Simulation summary

Formula	Space group	Case	measured	Method	Remark	Result
Mg5Si	P-62m	-	-	r2SCAN meta-GGA	doubtful: two programs disagree under PBEsol	basal-plane ρe-ph at 300 K 16.85 μΩ cm; c-axis electron-phonon resistivity at 300 K 14.27 μΩ cm; EPC constant λ 0.533
PbHgLi2	P4/mmm	-	-	r2SCAN meta-GGA	-	shortest Li–Hg distance 2.87 Å; shortest Li–Pb distance 3.06 Å
Ag8Pd	I4/mmm	-	-	r2SCAN meta-GGA	-	Pd 4d contribution to N(EF) in states per eV per Pd atom 0.16; Ag 4d contribution to N(EF) in states per eV per Ag atom 0.037
ZnGeF6	R-3	for T = 300 K	-	r2SCAN meta-GGA	-	phononic part of the thermal conductivity for heat flow along the crystallographic a axis 5.0 W m-1 K-1; b-axis lattice thermal conductivity 5.0 W m-1 K-1; κL,c 6.9 W m-1 K-1
Cu2BeGeTe4	I-4	-	-	r2SCAN and r2SCAN+rVV10	-	low-frequency dielectric constant 15.3
Mn8O10Cl3	P1	-	-	HSE06 hybrid DFT	-	calculated Eg^dir 2.51 eV
B20 OsSi	-	-	volume = 13.22 Å³/atom (diffraction)	B3LYP	-	atomic volume 14.0 Å³/atom
InScMnTe3	Cmcm	-	-	r2SCAN+rVV10 shifted to the HSE06 gap	-	n (E ∥ a, λ = 589 nm) 4.62; b-axis refractive index at 589 nm 4.36; nc(589 nm) 4.61
WV7Sc8O32	P1	-	-	r2SCAN meta-GGA	-	atomic volume 10.5 Å³/atom
EuPdI4O12	P1	-	-	r2SCAN meta-GGA	-	Eu 5d orbital occupancy per atom 0.8; Eu 5d-band center vs. EF (occupied states) -5.96 eV; Eu 4f orbital occupancy per atom 6.8; Eu 4f-band center vs. EF (occupied states) -0.38 eV; Pd 4d orbital occupancy per atom 8.6; Pd 4d-band center vs. EF (occupied states) -3.01 eV
FeMnGe	P-3m1	for T = 300 K	-	r2SCAN meta-GGA	metallic, and in good metals electrons carry most of the heat; the lattice part leaves out scattering by electrons, so may be too high	lattice thermal conductivity κL 3.7 W m-1 K-1; lattice thermal conductivity without isotope scattering 3.7 W m-1 K-1; κ_lat (grain size 100 nm) 3.1 W m-1 K-1; lattice component of thermal diffusivity 1.3 mm²/s; constant-volume heat capacity 2.94 MJ/(m³ K); anharmonic linewidth/frequency (heat-capacity-weighted, %) 3.6
Ga2AlHf6N3	C2/m	-	-	HISS+SOC	-	DOS within ~0.4 eV of EF 0.278 states/eV per atom
PdRhGeO6	P42nm	-	-	r2SCAN shifted to the HSE06 gap	-	index of refraction at 589 nm for light polarized perpendicular to the c-axis 2.48; nc(589 nm) 1.75
Zn2Rh3Ta	Cmmm	-	-	r2SCAN meta-GGA	-	L* (CIELAB colour) 75; CIELAB a* (+ red, − green) 1; CIELAB b* -2; C* (CIELAB color) 2
HgPbBaO2Br2	Cm	-	-	r2SCAN+rVV10	-	shortest Hg–O distance 2.02 Å; shortest Pb–O distance 2.29 Å; shortest Ba–O distance 2.61 Å; shortest Hg–Br distance 3.24 Å
Cr3Ti2Si	R-3m	-	-	r2SCAN meta-GGA	-	Ti-site Vzz -1.47 ×10²¹ V/m²; asymmetry parameter of the electric field gradient at Ti 0.00; absolute value of the nuclear quadrupole coupling constant of titanium 8.79 MHz; max. NQR freq. (Ti) 1.88 MHz; Cr-site Vzz 2.94 ×10²¹ V/m²; asymmetry parameter of the electric field gradient at Cr 0.32
hexagonal BN	-	+1.5% strain applied along the [1-100] axis	-	r2SCAN+rVV10	-	E(ε) − E(0) 5.214 meV/atom; uniaxial stress (+ tensile, − compressive) 12.89 GPa
P-62m TaN(11-20) on Pm-3m RuAl(100)	-	-	-	r2SCAN+rVV10	-	d_min (film–substrate) 2.06 Å
Al4AgSr	Cmcm	-	-	r2SCAN meta-GGA	-	ε″ (interband, 0.5 eV) 85; ε″ (interband, 0.75 eV) 57; ε″ (interband, 1 eV) 40; ε″ (interband, 1.25 eV) 36; ε″ (interband, 1.5 eV) 35; ε″ (interband, 2 eV) 30
CsKTe5	Cm	-	-	r2SCAN+rVV10	-	E_above_hull 12 meV/atom; E_coh 2.67 eV/atom; crystallographic density Dx 4.87 g/cc; DFT+SOC formation energy -0.637 eV/atom
BaZn3V2O8(OH)2	R-3m	electrons	-	HSE06 + spin-orbit coupling	-	(PF/τ)_max (300 K) 14 ×10¹⁰ W/(m K² s); (PF/τ)_max (600 K) 14 ×10¹⁰ W/(m K² s); (PF/τ)_max (900 K) 13 ×10¹⁰ W/(m K² s)
CrBi6O12	R-3	-	-	r2SCAN shifted to the HSE06 gap	-	index of refraction at 589 nm for light polarized perpendicular to the c-axis 1.14; nc(589 nm) 3.30
Ra2FePaO6	Fm-3m	-	-	r2SCAN+U	-	max. NQR freq. (O) 0.369 MHz
amorphous strontium-titanium-oxygen (20 at.% Sr, 20 at.% Ti and 60 at.% O)	-	substitutional N impurity at the O site (N_{O}), mean of the individual site values	-	HSE06 hybrid DFT	this method failed its lab check; a learned potential made the glass	effective U for charge state 0 -0.58 eV
KAgHfTe2Se	P21/m	Tb on Ag's site, in the growth that favours it most	-	r2SCAN+rVV10 with HSE06 band edges	further charges may be stable	ΔHf (EF = E_VBM + Eg/2) 2.36 eV
AgPd2B	R-3m	-	-	r2SCAN meta-GGA	-	bulk modulus B0 132 GPa
GaIn2P3	I-4m2	pressure: 1 GPa	-	r2SCAN meta-GGA	-	lowest zone-center optical phonon frequency (negative if imaginary) 66.56 cm^-1; average lattice thermal conductivity at 300 K 45.68 W m-1 K-1; κL perpendicular to c at 300 K 49.65 W m-1 K-1; average lattice thermal conductivity of the isotopically pure crystal at 300 K 46.84 W m-1 K-1
Ti3Ca2O8	C2/m	-	-	PBE0	-	total magnetic moment per atom 0.00 Bohr magnetons per atom
La2SrSi2S2	R-3m	-	-	DFT (PBEsol)	-	crystallographic density Dx 4.89 g/cc; E_compound − E_competing phases -11 meV/atom; total DOS at the Fermi energy 0.27 per eV per atom
C9H6BrNO	P2_1/c	-	-	r2SCAN+rVV10	-	atomic volume 10.8 Å³/atom
Nb2ZrN2	P6_3/mmc	(10-12) facet	-	r2SCAN meta-GGA	-	surface formation energy 2.29 J m-2
V2PuCaO8	I-4m2	-	-	r2SCAN meta-GGA	-	total magnetic moment per atom 0.33 Bohr magnetons per atom